Computed values

CuSi₂P₃ in #9, Cu_Si, site 4a at 0.01 0.25 0.5, in the growth that favours it most by r2SCAN with HSE06 band edges (remark: further charges may be stable) => formation energy with Fermi level in mid gap 1.36 eV
strontium zinc oxide in #166, at 12 GPa by SCAN+rVV10 => calculated smallest direct gap 3.624 eV [measured: SrZnO2 (Pnma): band gap = 3.95 eV (nanostructure, optical absorption edge)]
spinel CuInSnS₄ in #74 by HSE06 with spin–orbit coupling => undoped conductivity over relaxation time (900 K) 0.0050 ×10¹⁸ per Ω m s
Ga₄AlP₅ in #82 by PET-OMAD-S (machine-learned potential) (remark: without LO-TO splitting) => top optical phonon 420 cm⁻¹
Sc₂InGa₂N₅ in #2, P-1 order with 56% unlike pairs by GAM (remark: doubtful) => hole mass (harmonic mean over directions) 0.492 m_e
C₇H₇ClCuNO₂ in #14 by r2SCAN+rVV10 shifted to the HSE06 gap => calculated onset above band gap 0.07 eV, onset of direct absorption at 10 per μm 3.46 eV, direct absorption at 589 nm 0.00 per μm, efficiency of an ideal solar cell 0.5 μm thick by direct absorption 9.7 %
Ba2Ru2RhAuB4 in C222 by PBEsol => lowest optical phonon at the zone centre (negative if imaginary) 76.48 cm⁻¹
C12H17Cl3N2Pd in P-1 by r2SCAN+rVV10 => hole mass (at 12° from the normal to the bc plane) 28 m_e